Within r2SCAN, YZnAl (Ima2) is found to have a magnetisation of 0.052 T and a spin polarisation at Fermi level of 22 %.
cubic perovskite BaZrO$_{3}$ was studied in HSE06, where its calculated least direct gap equals 4.97 eV and its calculated band gap with spin-orbit coupling equals 4.66 eV. Experimentally, it has a smallest direct gap of 4.86 eV (cubic perovskite, UV-visible transmittance) and an optical gap of 4.76 eV (assuming an indirect gap, at an unstated temperature, from a Tauc plot of transmission, on a single crystal).
monoclinic AgIn$_{5}$Te$_{8}$ (C2, monoclinic) was studied in r2SCAN+rVV10, where its distance to the next valence band equals 0.02 eV.
Within r2SCAN+rVV10, monoclinic (NH$_{4}$)$_{2}$HPO$_{4}$ (P2$_{1}$/c, monoclinic) is found to have a gap slope with pressure of 180 meV/GPa, a calculated gap slope with log volume of -3.50 eV, a calculated least direct gap slope with log volume of -3.50 eV and a hydrostatic bulk modulus of 19.4 GPa.
Within r2SCAN, tetragonal MgZrNi$_{2}$Bi$_{2}$ (I$\bar{4}$2d, tetragonal) is found to have an energy above hull of 0.0 meV/atom, a cohesive energy of 3.96 eV/atom, a density of 8.99 g/cm³ and a formation energy with spin-orbit coupling of -0.371 eV/atom.
tetragonal Ti$_{4}$WIr$_{3}$ (P4/mmm, tetragonal) was studied in r2SCAN, where its states at the Fermi level equals 0.79 per eV per atom.
rhombohedral Ba$_{2}$CaZn$_{3}$O$_{3}$S$_{3}$ (R3, rhombohedral) (ε$_{biax}$ = -3% in the (0001) plane) was studied in DD-r2SCANH, where its calculated smallest direct gap equals 4.737 eV.
tetragonal YCuMnGe$_{2}$ (I$\bar{4}$m2, tetragonal) (+1.5% [110] uniaxial strain) was studied in MACE-MPA-0 (machine-learned potential) (remark: without LO-TO splitting), where its top optical phonon equals 222 cm⁻¹.
BaSnF₆ (R3̄m) (uniaxially strained by +2% along [112̄0]) was studied in PBEsol, where its volume equals 15 Å³ per atom.
Within r2SCAN+rVV10, Ag5Te2Se2 (C2/m) is found to have an absorption of a small sphere in water (400 to 700 nm) of 13 μm²/μm³ and an absorption of a small sphere in water (700 to 1350 nm) of 8.5 μm²/μm³.
Pd5B (C2/m) was studied in r2SCAN, where its energy of formation equals -0.2 eV per atom.
rhombohedral SrY$_{4}$Se$_{5}$ (R$\bar{3}$m, rhombohedral) was studied in r2SCAN, where its volume equals 25 Å³ per atom.
TlAgBeF4 (P21/m) was studied in r2SCAN, where its electrons per atom (filled shells, F 2p) equals 5.6 and its band centre from the valence band top (filled shells, F 2p) equals -3.51 eV.
Within r2SCAN, tetragonal ZrPt$_{9}$Zn$_{2}$ (P4/mmm, tetragonal) is found to have a shear modulus of 86.6 GPa, a Young's modulus of 231 GPa, a Poisson ratio of 0.34, a density of 17.9 g/cm³, a hydrostatic bulk modulus of 236 GPa and a universal anisotropy index of 0.40.
triclinic ZnGa$_{2}$Se$_{2}$S$_{2}$ (P1, triclinic) was studied in r2SCAN, where its electron Frohlich coupling equals 0.504, its electron polaron binding equals 18 meV, its electron polaron mass equals 0.22 m_e, its hole Frohlich coupling equals 1.04, its hole polaron binding equals 36 meV and its mean longitudinal polar phonon equals 35 meV.
Within r2SCAN, As on Si's site next to P on Si's site in α-quartz SiO2 (P3221) is found to have a binding energy (positive if they attract) (As_Si(+1) + P_Si(+1) → As_Si–P_Si(+2)) of -1.19 eV.